kesterite Cu₂ZnGeS₄ (space group #82) by DFT (r2SCAN) → static dielectric constant ε_0 10.4
SrCu₂O₂ (strontium copper oxide) (space group #141) by r²SCAN+D4 → static dielectric constant ε_0 13.3
Y₄O₄S₃ (space group #38) by DFT (r2SCAN) → static dielectric constant ε_0 16.7
CdP₂O₆ (space group #162) by r²SCAN+D4 → static dielectric constant ε_0 9.4
YAlO₃ (yttrium aluminum oxide) (space group #185) by DFT (r2SCAN) → static dielectric constant ε_0 11.5 [experiment: YAlO3 (orthorhombic, Pnma): static permittivity = 16 (at 1 MHz)]
PbBi₂HfO₆ (lead bismuth hafnium oxide) (space group #146) by DFT (PBEsol) → static dielectric constant ε_0 45.0
SnO₂ (tin oxide) (space group #12) by DFT (PBEsol) → static dielectric constant ε_0 9.0 [experiment: SnO2 (P42/mnm): static permittivity = 9 (ceramic)]
beta-Ag₂CdI₄ (space group #121), (100) in-plane biaxial strain of +2.4% by DFT (r2SCAN) → static dielectric constant ε_0 6.4
Na₂BaSi₂O₆ (space group #4) by DFT (r2SCAN) → static dielectric constant ε_0 8.2
SbGaS₃ (space group #161) by DFT (PBEsol) (remark: doubtful) → static dielectric constant ε_0 39.0
SiO₂ (space group #72), -1.2% strain applied along the [100] axis by DFT (PBEsol) → static dielectric constant ε_0 4.6 [experiment: unstrained SiO2 (amorphous, fused silica): static permittivity = 4 (DC)]
Sc3IrO7 (space group C2221) by r²SCAN and HSE06 → static dielectric constant ε_0 27.1
NaInSe₂ (sodium indium selenide) (space group #122) by DFT (r2SCAN) → static dielectric constant ε_0 7.9
Zn2Sc2O5 (space group R3m) by DFT (r2SCAN) → static dielectric constant ε_0 15.8
YInTeO₆ (space group #149) by DFT (r2SCAN) → static dielectric constant ε_0 11.9
Ba₂TeH₂ (space group #139) by DFT (PBEsol) → static dielectric constant ε_0 13.1
distorted inverse spinel LiCuVO₄ by revPBE+D3 → static dielectric constant ε_0 14.1 [experiment: static permittivity = 7.4 (single crystal, along a, 2 K, linear background of quasi-static polarisation loops)]
RbNa₂YCl₆ (rubidium sodium yttrium chloride) (space group #146) by DFT (PBEsol) → static dielectric constant ε_0 6.1
Cd2MgZnS2Se2 (space group Pm) by DFT (r2SCAN) → static dielectric constant ε_0 8.6
La2Sr2S3OCl2 (space group Pm) by DFT (r2SCAN) → static dielectric constant ε_0 8.3
Sr₃InAlO₆ (strontium indium aluminum oxide) (space group #167) by DFT (r2SCAN) → static dielectric constant ε_0 12.8
ZnS (zinc sulfide) (space group #186) by DFT (r2SCAN) → static dielectric constant ε_0 8.5 [experiment: ZnS (sphalerite, F-43m): static permittivity = 8.3 (at 10^12 Hz)]
PuF₃ (plutonium fluoride) (space group #194) by r²SCAN and HSE06 → static dielectric constant ε_0 12.6
GeSSe (space group I212121) by DFT (PBEsol) → static dielectric constant ε_0 10.4